First-principles data

Task: estimate the r2SCAN+rVV10 with HSE06 band edges result for a chlorine substitutional on selenium in Bi<sub>4</sub>P<sub>6</sub>Se<sub>18</sub> (P-1) (2i, frac. coords. 0.17 0.78 0.3, growth conditions minimizing the defect's E<sub>form</sub>).
Answer: ΔH<sub>f</sub> (E<sub>F</sub> = E<sub>VBM</sub> + E<sub>g</sub>/2) 0.48 eV

Q: What does r2SCAN give for C<sub>4</sub>TiV<sub>5</sub> (C2/m)?
A: The 44 component of the elastic stiffness tensor in Voigt notation is 150 GPa, the 55 component of the elastic stiffness tensor in Voigt notation is 59.7 GPa, the 66 component of the elastic stiffness tensor in Voigt notation is 126 GPa, the 15 component of the elastic stiffness tensor in Voigt notation is -35.4 GPa and the 35 component of the elastic stiffness tensor in Voigt notation is 6.9 GPa.

Task: estimate the optB88-vdW result for Ti (P6/mmm).
Answer: average band velocity magnitude at E<sub>F</sub> 2.194 10⁵ m/s

Task: estimate the r2SCAN result for In<sub>9</sub>Nd<sub>11</sub>Ni<sub>4</sub> (Cmmm).
Answer: d<sub>NN</sub>(Nd–Ni) 2.82 angstrom, d<sub>NN</sub>(Ni–In) 2.98 angstrom and d<sub>NN</sub>(Nd–In) 3.24 angstrom

Task: estimate the r2SCAN+U+rVV10 result for K2VBr4 (Cmmm).
Answer: CBM effective mass 2.00 m_e

Q: What does r2SCAN give for amorphous SiO<sub>2</sub>/largely crystalline HfO<sub>2</sub> with a mixed oxide layer of 75% Zr and 25% Pm (remark: a learned potential made the glass)?
A: The threshold voltage shift ΔV<sub>th</sub> is -0.224 V, the increase in stack thickness is 2.626 angstrom and the relative energy per cation (crystalline oxide = 0) is 0.169 eV.

Q: What does r2SCAN+rVV10 give for Cl<sub>3</sub>INp (P2<sub>1</sub>/m)?
A: The computed minimum direct energy gap is 1.03 eV and the computed fundamental gap including spin–orbit effects is 0.91 eV.

Q: What does r2SCAN with HSE06 band edges give for tantalum on the rhodium site in O<sub>8</sub>RhSr<sub>4</sub>Ta (Cmmm) (at the allowed chemical potentials that minimize its formation energy) (remark: further charges may be stable)?
A: The E<sub>f</sub>(q = +2, E<sub>F</sub> = E<sub>VBM</sub>) is -2.38 eV.

Task: estimate the r2SCAN result for Co<sub>3</sub>La<sub>3</sub>Sn (P6<sub>3</sub>/m).
Answer: Co NQCC (absolute value) 44.1 MHz, highest nuclear quadrupole resonance frequency of cobalt 9.45 MHz, principal EFG component V<sub>zz</sub> at the Sn site 18.9 ×10²¹ V/m² and quadrupole asymmetry parameter for tin 0.04

Q: What does r2SCAN give for EuGe<sub>2</sub>MnRh (I-4m2)?
A: The cell volume per atom is 18.4 Å3/atom.

Task: estimate the r2SCAN result for Ti3Au4Sn4 (I-42m).
Answer: d<sub>NN</sub>(Ti–Au) 2.63 angstrom and d<sub>NN</sub>(Au–Sn) 2.69 angstrom

Q: What does r2SCAN give for CoMn<sub>4</sub>Ta<sub>5</sub> (P4/mmm)?
A: The log-log slope of magnetic moment versus volume is 0.77 and the bulk modulus of elasticity is 246 GPa.

Experiment gives Fe2O3 (R-3c) a volume of 10.06 Å³/atom (diffraction).
Task: estimate the r2SCAN+U result for Fe<sub>2</sub>O<sub>3</sub> (I4<sub>1</sub>/amd).
Answer: cell volume per atom 11.2 Å3/atom

Q: What does r2SCAN+rVV10 give for AlLiSb<sub>2</sub>Sr (P3m1)?
A: The energy above hull (E<sub>hull</sub>) is 41 meV per atom, the cohesive energy is 3.34 eV/atom, the mass density is 4.37 g/cm^3 and the ΔE<sub>f</sub> with SOC is -0.756 eV/atom.

Task: estimate the r2SCAN result for IrS<sub>2</sub>Se<sub>3</sub>Y<sub>6</sub> (C2/m).
Answer: real part of the dielectric constant at a wavelength of 633 nm -0.28 and imaginary part of the relative permittivity at 633 nm 5.2

Q: What does r2SCAN and r2SCAN+rVV10 give for KLaSe<sub>4</sub>Si (P2<sub>1</sub>) (remark: signs depend on the cell's orientation)?
A: The electronic EO coefficient r<sub>32</sub>^el is 0.49 pm/V, the electronic EO coefficient r<sub>12</sub>^el is 0.42 pm/V, the electronic EO coefficient r<sub>22</sub>^el is -0.76 pm/V, the electronic EO coefficient r<sub>52</sub>^el is -0.03 pm/V, the electronic EO coefficient r<sub>61</sub>^el is 0.44 pm/V and the electronic EO coefficient r<sub>43</sub>^el is 0.39 pm/V.

Q: What does r2SCAN give for HfMn<sub>5</sub>Ta<sub>4</sub> (P4/mmm)?
A: The worst-axis resistivity scaling figure of merit ρ<sub>0</sub> × λ is 20.2 ×10⁻¹⁶ Ω m².

Q: What does r2SCAN give for AlLu<sub>3</sub>O<sub>6</sub> (R-3)?
A: The CBM effective mass is 0.41 m_e.

Q: What does r2SCAN give for O<sub>12</sub>SbTm<sub>6</sub> (R-3)?
A: The formation enthalpy is -3.49 eV/atom.

Task: estimate the HSE06 result for ZnGe2VO6 (P21/c).
Answer: size of the largest magnetic moment inside any vanadium atomic sphere 2.24 Bohr magnetons

Task: estimate the r2SCAN result for AgPS<sub>2</sub> (R-3).
Answer: Ag root mean square displacement (1D RMSD) at 0 K 0.054 angstrom, P root mean square displacement (1D RMSD) at 0 K 0.055 angstrom and S root mean square displacement (1D RMSD) at 0 K 0.057 angstrom

Task: estimate the r2SCAN+D3(BJ) result for C12H8AgN5O3 (C2, monoclinic) (P = 1.5 GPa).
Answer: first-shell H bond distance (max.) 1.081 angstrom and relative volume change -7.725 %

Task: estimate the r2SCAN result for SSc<sub>2</sub>Se<sub>2</sub> (C2/m).
Answer: 46 component of the elastic stiffness tensor in Voigt notation 5.8 GPa

Q: What does HSE06 give for Cr(N2H5)2(SO4)2 (P-1)?
A: The computed energy band gap is 4.37 eV.

Q: What does r2SCAN with HSE06 band edges give for W<sub>3</sub>Sn/alumina (remark: a learned potential made the glass; doubtful)?
A: The hole barrier height is 3.92 eV.

Q: What does r2SCAN with HSE06 band edges give for a samarium substitutional on strontium in F<sub>4</sub>MgSr (Cmc2<sub>1</sub>) (at the allowed chemical potentials that minimize its formation energy) (remark: further charges may be stable)?
A: The ΔH<sub>f</sub> (E<sub>F</sub> = E<sub>VBM</sub> + E<sub>g</sub>/2) is -2.17 eV.

Q: What does r2SCAN give for Cd<sub>4</sub>MgO<sub>5</sub> (I4/m)?
A: The Mg root mean square displacement (1D RMSD) at 0 K is 0.056 angstrom, the Cd root mean square displacement (1D RMSD) at 0 K is 0.036 angstrom and the O root mean square displacement (1D RMSD) at 0 K is 0.060 angstrom.

Task: estimate the r2SCAN+rVV10 result for MnPSrZn (P4/nmm).
Answer: log-log slope of magnetic moment versus volume 0.56 and bulk modulus of elasticity 47.5 GPa

Task: estimate the r2SCAN with spin–orbit coupling result for holes in O<sub>3</sub>PbZr (Cm).
Answer: maximum power factor per unit relaxation time (PF/τ) for Seebeck magnitudes ≥ 100 μV/K at 300 K 9.2 ×10¹⁰ W/(m K² s)

Q: What does PET-OMAD-S (machine-learned potential) give for LiRhSiTi (F-43m)?
A: The lowest optical phonon frequency at Γ (imaginary shown as negative) is 225.3 cm-1, the directionally averaged lattice thermal conductivity κ<sub>L</sub> at 300 K is 13.64 W m-1 K-1 and the κ<sub>l</sub>,avg (300 K, no isotope scattering) is 13.91 W m-1 K-1.

Task: estimate the r2SCAN+rVV10 result for AuBi<sub>6</sub>Rh (R-3).
Answer: principal EFG component V<sub>zz</sub> at the Rh site -2.16 ×10²¹ V/m², quadrupole asymmetry parameter for rhodium 0.00, principal EFG component V<sub>zz</sub> at the Bi site -32.2 ×10²¹ V/m², quadrupole asymmetry parameter for bismuth 0.78, Bi NQCC (absolute value) 328 MHz and highest nuclear quadrupole resonance frequency of bismuth 51.9 MHz

Task: estimate the r2SCAN+U shifted to the HSE06 gap result for Li3Mo(PO4)2 (C2/m).
Answer: n(0) 1.80, high-frequency dielectric constant ε<sub>∞</sub> 3.23, n at 589 nm 1.83, birefringence in the long-wavelength limit 0.034, birefringence (λ = 589 nm) 0.038 and V<sub>d</sub> 41